Computed values

1. Ac(NO3)2Br in C2/c: DFT-HSE06 calculated VBM–CBM gap 4.36 eV
2. AgIn2SbTe2(100) surface in Cmc21, t_film = 13.7 Å: HISS calculated VBM–CBM gap 1.07 eV
3. 3R-silver indium oxide: DFT-HSE06 calculated VBM–CBM gap 1.64 eV [measured: band gap = 1.92 eV (α, delafossite)]
4. Co2PtPd in P4/mmm, [001] axis strained uniaxially by +1%: AM05 calculated VBM–CBM gap 0.00 eV
5. Cs2TcI2Br4 in I4/mmm: DFT-HSE06 calculated VBM–CBM gap 2.30 eV
6. Ti8Nb(001) surface in I4/mmm, t_film = 6.0 Å: DFT-r2SCAN calculated VBM–CBM gap 0.00 eV
7. SnPbTi2O6 in I4mm: DD-r²SCANH calculated VBM–CBM gap 2.43 eV
8. TaNb5S6 in P-31m, +2% biaxial strain in the (0001) plane: r²SCAN+SOC calculated VBM–CBM gap 0.00 eV
9. Si3Ge2C in Imm2: DFT-r2SCAN calculated VBM–CBM gap 0.00 eV
10. KYCdBr6 in P-31c: DFT-HSE06 calculated VBM–CBM gap 4.71 eV
11. RhSbTe in P213: r²SCAN+D4 calculated VBM–CBM gap 0.53 eV
12. Ca3Al3Si2TaO14 in P321: r²SCANh calculated VBM–CBM gap 6.19 eV
13. C24H28N2O4 in C2/c, at p = 2 GPa: SCAN0 calculated VBM–CBM gap 2.99 eV
14. VRh3 in Pm-3m, (311) surface, 6.8 Å film: DFT-PBEsol calculated VBM–CBM gap 0.00 eV
15. MgNi4Ga3 in R-3m: DFT-PBEsol calculated VBM–CBM gap 0.00 eV
16. TiAuZn2 in Fm-3m, (110) surface, 4.4 Å film: PBEsol+DMFT calculated VBM–CBM gap 0.00 eV
17. LaAuZn2Ga in Imm2: DFT-PBEsol calculated VBM–CBM gap 0.00 eV
18. YAlN2 in P3m1, [1-100] axis strained uniaxially by -3%: DFT (LDA) calculated VBM–CBM gap 1.75 eV
19. Ga5Sb3Se3 in Pmm2: DD-r²SCANH calculated VBM–CBM gap 0.87 eV
20. CsBi4F13 in I-4: DFT-HSE06 calculated VBM–CBM gap 6.47 eV
21. KAs in Cmcm: DFT-HSE06 calculated VBM–CBM gap 0.00 eV
22. C3H16N2O8P2 in C2/c: r²SCAN+rVV10 calculated VBM–CBM gap 6.36 eV
23. Bi2Hg3S2Cl8 in C2/m: PBE0 calculated VBM–CBM gap 4.63 eV [measured: band gap = 3.26 eV (optical measurement)]
24. MnRuAl12 in Amm2: DFT-r2SCAN calculated VBM–CBM gap 0.00 eV
25. LaCo4B in P6/mmm: DFT-r2SCAN calculated VBM–CBM gap 0.00 eV
26. HgHfS2 in R3m: DFT-HSE06 calculated VBM–CBM gap 0.41 eV
27. K2UCl5 in Pnma: DFT-HSE06 calculated VBM–CBM gap 3.22 eV
28. Fr5AmO6 in C2/m: DFT-HSE06 calculated VBM–CBM gap 1.82 eV
29. cesium hexafluorosilicate in Fm-3m: DFT-HSE06 calculated VBM–CBM gap 9.56 eV
30. RbPbTlBr6 in P312: DFT-HSE06 calculated VBM–CBM gap 2.35 eV
31. LiAg2Cl4 in Imma: DFT-HSE06 calculated VBM–CBM gap 0.82 eV
32. AgAuRu2Se5 in Pc: r²SCAN+rVV10 calculated VBM–CBM gap 0.00 eV